First-principles data

Task: estimate the GGA-PBEsol result for Ti2N (P-31m).
Answer: volume 12 Å³/atom
As measured, Ti2N (I41/amd) has a volume of 12.58 Å³/atom (diffraction).

Task: estimate the PET-OMat-S (machine-learned potential) result for Au2Cu3 (I4/mmm) (at 3 GPa).
Answer: volume 14 Å³/atom

Q: What does r²SCAN give for ScCdSn (Cmmm)?
A: The volume is 22 Å³/atom.

Q: What does GGA-PBEsol give for PdY₈ (P-62m, no. 189)?
A: The volume is 29 Å³/atom.

Q: What does r²SCAN give for A15 Ta3Ge (Pm-3n)?
A: The volume is 17 Å³/atom.

Task: estimate the r2SCAN+U result for MoGaF₆ (R-3, no. 148).
Answer: volume 13 Å³/atom

Q: What does r²SCAN give for Zn₄O₃S (I-42m, no. 121)?
A: The volume is 13 Å³/atom.

Task: estimate the BEEF-vdW result for SnMn₃ (Pm-3n, no. 223) (remark: not the ground state).
Answer: volume 16 Å³/atom
When SnMn3 (P63/mmc) is measured, the volume is 15.77 Å³/atom (diffraction).